Computed values

Within DFT-r2SCAN, MgPt$_{4}$CuAl$_{2}$ (space group R-3m, #166) is found to have an E$_{form}$ of -0.8 eV/atom.
Hf2ZrN4 (space group Cmcm) was studied in DFT-r2SCAN, where its E$_{form}$ equals -1.9 eV/atom.
Within DFT-HSE06, Ba$_{4}$CoCuSi$_{6}$ (space group Fmm2, #42) (remark: doubtful) is found to have an E$_{form}$ of -0.4 eV/atom.
Within DFT-r2SCAN, In$_{3}$Se$_{3}$S (space group R-3m, #166) is found to have an E$_{form}$ of -0.6 eV/atom.
Within DFT-r2SCAN, Sc$_{2}$InN (space group P6$_{3}$/mmc, #194) is found to have an E$_{form}$ of -1.3 eV/atom.
PdPt$_{2}$Sb$_{2}$ (space group R-3m, #166) was studied in DFT-PBEsol, where its E$_{form}$ equals -0.4 eV/atom.
K$_{4}$Cd$_{4}$As$_{2}$BiSb (space group I4mm, #107) was studied in DFT (LDA) (remark: doubtful: it includes the strain energy of another functional's geometry), where its E$_{form}$ equals -0.4 eV/atom.
Within RPA@r2SCAN, HfSi$_{4}$C$_{5}$ (space group P3m1, #156) is found to have an E$_{form}$ of -0.2 eV/atom.
Na2CdGe2Se6 (space group Cc) was studied in r2SCAN+rVV10, where its E$_{form}$ equals -0.7 eV/atom.
Within DFT-r2SCAN, V$_{4}$Ru$_{4}$Rh$_{5}$ (space group I4/m, #87) is found to have an E$_{form}$ of -0.3 eV/atom.
PrPdGa$_{3}$ (space group I-4m2, #119) was studied in DFT-r2SCAN, where its E$_{form}$ equals -0.8 eV/atom.
RbSn (space group I41/acd) was studied in DFT-r2SCAN, where its E$_{form}$ equals -0.4 eV/atom.
USr2K3Te6 (space group C2/m) was studied in r2SCAN+rVV10, where its E$_{form}$ equals -1.5 eV/atom.
Ba2InSbSe5 (space group Cmc21) was studied in revPBE, where its E$_{form}$ equals -1.1 eV/atom.
Cu$_{6}$Mg$_{3}$Zn$_{4}$Al$_{4}$Se$_{16}$ (space group P1, #1) was studied in DFT-r2SCAN, where its E$_{form}$ equals -0.8 eV/atom.
Ca$_{2}$RhVO$_{6}$ (space group P2$_{1}$/c, #14) was studied in r2SCAN+U, where its E$_{form}$ equals -2.5 eV/atom.
Within BEEF-vdW, Cu3AsSe4 (space group P-43m) is found to have an E$_{form}$ of -0.1 eV/atom. Measurements on Cu3AsSe4 (I-42m) find a formation enthalpy of -150 kJ/mol, or -0.19 eV per atom (at 298 K, by electromotive force measurements).
YHI (space group R-3m, #166) was studied in r2SCAN+rVV10, where its E$_{form}$ equals -1.2 eV/atom.
Within DFT-r2SCAN, MnCoPt$_{2}$ (space group P4/mmm, #123) (remark: not the ground state; doubtful) is found to have an E$_{form}$ of -0.4 eV/atom.
Mn$_{12}$P$_{7}$ (space group P-6, #174) was studied in DFT-r2SCAN, where its E$_{form}$ equals -0.5 eV/atom.
Rb$_{2}$PbPdBr$_{6}$ (space group Fm-3m, #225) was studied in r2SCAN+rVV10, where its E$_{form}$ equals -1.2 eV/atom.
Within DFT (LDA), LiGeNO (space group R3m, #160) (remark: doubtful: it includes the strain energy of another functional's geometry) is found to have an E$_{form}$ of -1.4 eV/atom.
Ag$_{3}$PO$_{4}$ (space group P-43n, #218) was studied in revPBE+D3, where its E$_{form}$ equals -1.0 eV/atom. In the lab, it shows a formation enthalpy of -988.31 kJ/mol.
Ba7Sb3O2 (space group I4/mmm) was studied in r2SCAN+rVV10, where its E$_{form}$ equals -1.8 eV/atom.